Simulation summary

Calculations on Ti₂PS in R3m with r2SCAN meta-GGA yield an energy above hull of 120 meV/atom, a cohesive energy of 5.29 eV/atom, a states at Fermi level of 0.73 per eV per atom, an unenhanced Sommerfeld coefficient of 6.84 mJ/(mol K²) and a density of 4.27 g/cm³.
Calculations on Mg₂Zn₂Al in P4/mbm with r2SCAN meta-GGA yield an energy above hull of 62 meV/atom, a cohesive energy of 2.04 eV/atom, a states at Fermi level of 0.34 per eV per atom, an unenhanced Sommerfeld coefficient of 4.00 mJ/(mol K²) and a density of 3.79 g/cm³.
Calculations on ScNiGa₅ in P4/mmm with r2SCAN meta-GGA yield an energy above hull of 0.0 meV/atom, a cohesive energy of 3.73 eV/atom, a states at Fermi level of 0.34 per eV per atom, an unenhanced Sommerfeld coefficient of 5.67 mJ/(mol K²) and a density of 6.73 g/cm³.
Calculations on Ti₃ZnC₂ MAX phase with r2SCAN meta-GGA yield an energy above hull of 31 meV/atom, a cohesive energy of 5.90 eV/atom, a states at Fermi level of 0.33 per eV per atom, an unenhanced Sommerfeld coefficient of 4.62 mJ/(mol K²) and a density of 5.14 g/cm³.
Calculations on Y₂Ni₄Ga₃Al in P4̄m2 with r2SCAN meta-GGA yield an energy above hull of 37 meV/atom, a cohesive energy of 4.50 eV/atom, a states at Fermi level of 0.71 per eV per atom, an unenhanced Sommerfeld coefficient of 16.8 mJ/(mol K²) and a density of 6.72 g/cm³.
With r2SCAN meta-GGA, we obtain for Co2GeS4 in Fd-3m an energy above hull of 93 meV/atom, a cohesive energy of 3.98 eV/atom, a states at Fermi level of 0.37 per eV per atom, an unenhanced Sommerfeld coefficient of 6.09 mJ/(mol K²) and a density of 4.61 g/cm³.
With r2SCAN meta-GGA, we obtain for Hf₂Rh₄Pt₂B in I4/mmm an energy above hull of 0.0 meV/atom, a cohesive energy of 6.77 eV/atom, a states at Fermi level of 0.55 per eV per atom, an unenhanced Sommerfeld coefficient of 11.61 mJ/(mol K²), a density of 14.87 g/cm³ and a formation energy with spin-orbit coupling of -0.975 eV/atom.
Calculations on Hf₄CrZn₃ in P4/mmm with r2SCAN meta-GGA yield an energy above hull of 47 meV/atom, a cohesive energy of 4.32 eV/atom, a states at Fermi level of 0.49 per eV per atom, an unenhanced Sommerfeld coefficient of 9.20 mJ/(mol K²), a density of 11.37 g/cm³ and a formation energy with spin-orbit coupling of -0.155 eV/atom.
With r2SCAN meta-GGA, we obtain for CaPdGaGe₂ in I4mm an energy above hull of 68 meV/atom, a cohesive energy of 3.89 eV/atom, a states at Fermi level of 0.27 per eV per atom, an unenhanced Sommerfeld coefficient of 3.20 mJ/(mol K²) and a density of 6.08 g/cm³.
Calculations on PtAg2Ga8 in C2/m with r2SCAN meta-GGA yield an energy above hull of 71 meV/atom, a cohesive energy of 3.21 eV/atom, a states at Fermi level of 0.28 per eV per atom, an unenhanced Sommerfeld coefficient of 7.4 mJ/(mol K²), a density of 8.18 g/cm³ and a formation energy with spin-orbit coupling of -0.106 eV/atom.
Calculations on Sr₂Pt₁₂Ge₇ in P6̄ with r2SCAN meta-GGA yield an energy above hull of 23 meV/atom, a cohesive energy of 5.32 eV/atom, a states at Fermi level of 0.37 per eV per atom, an unenhanced Sommerfeld coefficient of 18.3 mJ/(mol K²), a density of 13.92 g/cm³ and a formation energy with spin-orbit coupling of -0.575 eV/atom.
With r2SCAN meta-GGA, we obtain for L12 VCo₃ an energy above hull of 42 meV/atom, a cohesive energy of 4.75 eV/atom, a states at Fermi level of 0.66 per eV per atom, an unenhanced Sommerfeld coefficient of 6.20 mJ/(mol K²) and a density of 8.73 g/cm³.
With r2SCAN meta-GGA, we obtain for SrMg₂Pt in Cmcm an energy above hull of 0.0 meV/atom, a cohesive energy of 3.37 eV/atom, a states at Fermi level of 0.54 per eV per atom, an unenhanced Sommerfeld coefficient of 5.08 mJ/(mol K²), a density of 5.52 g/cm³ and a formation energy with spin-orbit coupling of -0.624 eV/atom.
With r2SCAN meta-GGA, we obtain for Hf₃ZrN₃ in I4̄3m an energy above hull of 68 meV/atom, a cohesive energy of 7.24 eV/atom, a states at Fermi level of 0.45 per eV per atom, an unenhanced Sommerfeld coefficient of 7.42 mJ/(mol K²), a density of 11.86 g/cm³ and a formation energy with spin-orbit coupling of -1.642 eV/atom.
With r2SCAN meta-GGA, we obtain for VMnGe in Pnma an energy above hull of 30 meV/atom, a cohesive energy of 4.20 eV/atom, a states at Fermi level of 0.32 per eV per atom, an unenhanced Sommerfeld coefficient of 2.25 mJ/(mol K²) and a density of 6.93 g/cm³.
With r2SCAN meta-GGA, we obtain for Y4ScZn in P4/mmm an energy above hull of 63 meV/atom, a cohesive energy of 3.74 eV/atom, a states at Fermi level of 0.98 per eV per atom, an unenhanced Sommerfeld coefficient of 13.92 mJ/(mol K²) and a density of 4.53 g/cm³.
With r2SCAN meta-GGA, we obtain for Sn₃As₂P in I4/mmm an energy above hull of 40 meV/atom, a cohesive energy of 3.18 eV/atom, a states at Fermi level of 0.31 per eV per atom, an unenhanced Sommerfeld coefficient of 4.44 mJ/(mol K²), a density of 6.45 g/cm³ and a formation energy with spin-orbit coupling of -0.023 eV/atom.
With r2SCAN meta-GGA, we obtain for Sc₅CSe₅ in C2/m an energy above hull of 43 meV/atom, a cohesive energy of 5.38 eV/atom, a states at Fermi level of 0.26 per eV per atom, an unenhanced Sommerfeld coefficient of 6.6 mJ/(mol K²) and a density of 4.69 g/cm³.
Calculations on Cs2RaZn3F12 in R-3m with r2SCAN meta-GGA yield an energy above hull of 11 meV/atom, a cohesive energy of 3.69 eV/atom, a states at Fermi level of 0.22 per eV per atom, an unenhanced Sommerfeld coefficient of 9.4 mJ/(mol K²), a density of 5.09 g/cm³ and a formation energy with spin-orbit coupling of -2.703 eV/atom.
In experiments on Ag3Sn (Cu3Ti type (oP8), Pmmn), the density is 9.93 g/cm³. In experiments on Ag3Sn (Pmmn), the formation enthalpy is -18.76 kJ/mol (298.15 K, solid-state EMF at 327-427 K). Calculations on Ag₃Sn in P6₃/mmc with r2SCAN meta-GGA yield an energy above hull of 24 meV/atom, a cohesive energy of 2.94 eV/atom, a states at Fermi level of 0.26 per eV per atom, an unenhanced Sommerfeld coefficient of 2.48 mJ/(mol K²), a density of 9.74 g/cm³ and a formation energy with spin-orbit coupling of 0.026 eV/atom.
With r2SCAN meta-GGA, we obtain for Ni₆GaAl₃ in P2₁/m an energy above hull of 38 meV/atom, a cohesive energy of 4.65 eV/atom, a states at Fermi level of 0.53 per eV per atom, an unenhanced Sommerfeld coefficient of 12.4 mJ/(mol K²) and a density of 7.28 g/cm³.
Calculations on Cs₂Cu₃PaCl₁₂ in R3̄m with r2SCAN+U+rVV10 yield an energy above hull of 78 meV/atom, a states at Fermi level of 0.09 per eV per atom, an unenhanced Sommerfeld coefficient of 4.0 mJ/(mol K²), a density of 3.32 g/cm³ and a formation energy with spin-orbit coupling of -1.520 eV/atom.
With r2SCAN meta-GGA, we obtain for Mg₄Ni₃In₈ in P4̄m2 an energy above hull of 77 meV/atom, a cohesive energy of 2.77 eV/atom, a states at Fermi level of 0.45 per eV per atom, an unenhanced Sommerfeld coefficient of 15.9 mJ/(mol K²) and a density of 6.42 g/cm³.
Calculations on TbRuGe in Pnma with r2SCAN meta-GGA yield an energy above hull of 51 meV/atom, a states at Fermi level of 0.73 per eV per atom, an unenhanced Sommerfeld coefficient of 5.16 mJ/(mol K²) and a density of 9.86 g/cm³.
With r2SCAN+rVV10, we obtain for Ac₄GaCl₅ in Immm an energy above hull of 114 meV/atom, a cohesive energy of 4.49 eV/atom, a states at Fermi level of 0.42 per eV per atom, an unenhanced Sommerfeld coefficient of 9.8 mJ/(mol K²), a density of 5.81 g/cm³ and a formation energy with spin-orbit coupling of -1.982 eV/atom.
With r2SCAN meta-GGA, we obtain for Zr₂IrGa in P2₁/m an energy above hull of 9 meV/atom, a cohesive energy of 6.17 eV/atom, a states at Fermi level of 0.53 per eV per atom, an unenhanced Sommerfeld coefficient of 5.04 mJ/(mol K²), a density of 9.65 g/cm³ and a formation energy with spin-orbit coupling of -0.842 eV/atom.
Calculations on yttrium platinum antimonide (YPtSb) in Pnma with r2SCAN meta-GGA yield an energy above hull of 158 meV/atom, a cohesive energy of 5.31 eV/atom, a states at Fermi level of 0.24 per eV per atom, an unenhanced Sommerfeld coefficient of 1.74 mJ/(mol K²), a density of 10.24 g/cm³ and a formation energy with spin-orbit coupling of -1.178 eV/atom.
Calculations on CaCo2GeSi in I4mm with r2SCAN meta-GGA yield an energy above hull of 19 meV/atom, a cohesive energy of 4.49 eV/atom, a states at Fermi level of 0.33 per eV per atom, an unenhanced Sommerfeld coefficient of 3.85 mJ/(mol K²) and a density of 5.61 g/cm³.
With r2SCAN meta-GGA, we obtain for LaAuZn₁₁ in C2/m an energy above hull of 52 meV/atom, a cohesive energy of 2.06 eV/atom, a states at Fermi level of 0.25 per eV per atom, an unenhanced Sommerfeld coefficient of 7.5 mJ/(mol K²), a density of 8.37 g/cm³ and a formation energy with spin-orbit coupling of -0.250 eV/atom.
With r2SCAN meta-GGA, we obtain for Sm₃Co₄Ge₁₃ in Pm3̄n an energy above hull of 84 meV/atom, a states at Fermi level of 0.29 per eV per atom, an unenhanced Sommerfeld coefficient of 13.6 mJ/(mol K²) and a density of 7.98 g/cm³.
Calculations on LaMgZn10 in Pmmm with r2SCAN meta-GGA yield an energy above hull of 71 meV/atom, a cohesive energy of 1.89 eV/atom, a states at Fermi level of 0.26 per eV per atom, an unenhanced Sommerfeld coefficient of 7.3 mJ/(mol K²) and a density of 6.67 g/cm³.
Calculations on Ag₄InP₁₀ in R3m with r2SCAN meta-GGA yield an energy above hull of 21 meV/atom, a cohesive energy of 3.26 eV/atom, a states at Fermi level of 0.35 per eV per atom, an unenhanced Sommerfeld coefficient of 12.3 mJ/(mol K²) and a density of 4.69 g/cm³.